DFT results

With HSE06, we obtain for YbFeOSe (space group P63mc) a calculated least direct gap of 1.51 eV.
With r²SCAN, we obtain for As3 Cu1 Pd4 Sr2 (space group P-4m2) a resistivity times mean free path along worst axis of 26.3 ×10⁻¹⁶ Ω m².
With r2SCAN+U, we obtain for guyanaite (CrO(OH)) (space group Pmn2_1) a distance to the next valence band of its spin of 0.00 eV.
With PBE+D3, we obtain for alpha-Sr3(PO4)2 a bulk modulus of 91 GPa. As measured, it has a bulk modulus of 89.5 GPa (powder, room-temperature synchrotron XRD in multianvil press to 20 GPa).